Computed values

Cs2CdH4 [Pnma] / r²SCAN / effective mass of electrons: 0.69 m_0
InGaO3 [Cmc21], +0.75% uniaxial strain along [100] / HSE06+D3(BJ) / lowest optical phonon frequency at Γ (imaginary shown as negative): 75.12 cm⁻¹
PbSnSSe [R-3m], -3% biaxial strain in the (0001) plane, other dimensions held / r²SCAN / lowest optical phonon frequency at Γ (imaginary shown as negative): 40.78 cm⁻¹
MgGa3O [Pm-3m] / HSE06 / average volume per atom: 18 A^3/atom
SrCu4S3 [Cmcm], (010) facet, outermost layer Sr, subsurface 2 S / r²SCAN / filled surface-state position with respect to the VB maximum: 0.24 eV / average surface stress (fxx + fyy)/2 (positive in tension): -0.5 N/m
Ag2CdSnSe4 [Pm] / r2SCAN+rVV10 / elongation of the equilibrium crystal habit: 1.05 / flatness of the Wulff construction: 1.252 / relative area of the most exposed facet family in the Wulff construction: 19 % / weighted surface energy of the Wulff shape: 0.39 J/m² / 5 nm particle formation energy: -0.245 eV/atom / Wulff crystal sphericity: 0.94
Mg3ZnGa3 [C2/m] / r²SCAN / ε2 at 0.5 eV excluding the intraband (Drude) term: 87 / ε2 at 0.75 eV excluding the intraband (Drude) term: 51 / ε2 at 1 eV excluding the intraband (Drude) term: 35 / ε2 at 1.25 eV excluding the intraband (Drude) term: 28 / ε2 at 1.5 eV excluding the intraband (Drude) term: 30 / ε2 at 2 eV excluding the intraband (Drude) term: 33
Ba8P5I [I-4] / r2SCAN+rVV10 / distance to the convex hull: 0.0 meV atom⁻¹ / cohesive energy per atom: 4.05 eV/atom / D_calc: 4.79 g/cm3 / energy of formation including the spin-orbit interaction: -1.406 eV/atom; vs expt.: Ba1.6PI0.2 (alloy, anti-Th3P4 type, I-43d): density 4.7 g/cm³
CsGaSnTe3 [Cmcm] / r2SCAN+rVV10 / reflectance (λ = 450 nm): 35 % / reflectance (λ = 550 nm): 31 % / reflectance (λ = 633 nm): 34 % / reflectance (λ = 650 nm): 34 %
L12 FeNi3 / revPBE / B0: 182 GPa
Co4AlGe3 [R3] / r²SCAN / Co 3d electron count per atom (filled states): 8.0 / occupied Co 3d band center relative to the Fermi level: -2.35 eV / Al 3p electron count per atom (filled states): 2.3 / occupied Al 3p band center relative to the Fermi level: -5.03 eV / Ge 4s electron count per atom (filled states): 1.4 / occupied Ge 4s band center relative to the Fermi level: -9.72 eV
Gd2GeB2O8 [Pbcn], calculated at 300 K / r²SCAN / percentage ratio of third-order to harmonic forces under classical thermal sampling: 12 / percent of heat-carrying phonon scattering due to four-phonon processes: 4 / wave-like tunneling share of κL in percent: 7
SbF3 [Ama2] / HSEsol / cell parameter a: 7.052 Å / length of lattice vector b: 7.451 Å / cell length c: 4.986 Å; vs expt.: a = 7.26, b = 7.46, c = 4.95 Å (single crystal, single-crystal diffraction, on the paper's own axes)
Zr2IrPtCu2Al2 [P-4m2] / r²SCAN / D_calc: 9.91 g/cm3
SmTe2 (samarium ditelluride) [P4/nmm], electrons as charge carriers / r2SCAN + SOC (remark: The undoped crystal's own electrons and holes change the coefficient by 10 μV/K or more up to 10²⁰ per cm³ at 300 K, up to 10²¹ at 600 K and up to 10²¹ at 900 K, and the second set's often at heavier doping and lower temperature too. Those values, of which some even have their sign reversed, hang on the overlap, and on giving electrons and holes the same relaxation time. r2SCAN can close a real gap) / (S²σ/τ)_max at T = 300 K: 0.0083 ×10¹⁰ W/(m K² s)
Sr2HfTiO6 [P4/mmm], under 10 GPa / r²SCAN / average volume per atom: 12 A^3/atom
Au2CuIn2Sn [R3m] / HSE06 / calculated band gap Eg: 0.0 eV
CsAlF4·2H2O [C2/c] / r²SCAN / mean on-site force constant Φii of Cs: 38 N/m / mean on-site force constant Φii of Al: 381 N/m / mean on-site force constant Φii of O: 582 N/m / mean on-site force constant Φii of H: 244 N/m / mean on-site force constant Φii of F: 124 N/m
InF3 (indium trifluoride) [R-3c], calculated at 300 K / r²SCAN / lattice thermal conductivity along the a axis within a single 100 nm grain: 3.5 W m⁻¹ K⁻¹ / single-grain lattice thermal conductivity κl (b axis, 100 nm grain): 3.5 W m⁻¹ K⁻¹ / intragranular κ_lat along the c axis (grain size 100 nm): 5.0 W m⁻¹ K⁻¹
Y3Rh2B2N3 [I4/mmm] / r²SCAN / reflectance (λ = 450 nm): 32 % / reflectance (λ = 550 nm): 31 % / reflectance (λ = 633 nm): 35 % / reflectance (λ = 650 nm): 36 %
MgPd2Si [Pnma] / r2SCAN+rVV10 / plasma frequency along the a axis: 4.08 eV / plasma frequency for light polarized along b: 4.09 eV / unscreened plasma frequency along c: 4.30 eV / largest principal plasma frequency: 4.30 eV
VNiPd4 [C2/m] / r²SCAN / density of electronic states at εF: 0.87 per eV per atom
Ba2In3Al4Sn [P-4m2] / r²SCAN / ε2 at 0.5 eV excluding the intraband (Drude) term: 33 / ε2 at 0.75 eV excluding the intraband (Drude) term: 26 / ε2 at 1 eV excluding the intraband (Drude) term: 20 / ε2 at 1.25 eV excluding the intraband (Drude) term: 24 / ε2 at 1.5 eV excluding the intraband (Drude) term: 28 / ε2 at 2 eV excluding the intraband (Drude) term: 29
Ir3Tc gate on a-ZrO2 / r²SCAN (remark: a learned potential made the glass; this method failed a lab check: effective work function on HfO₂) / effective gate work function φm,eff: 4.67 eV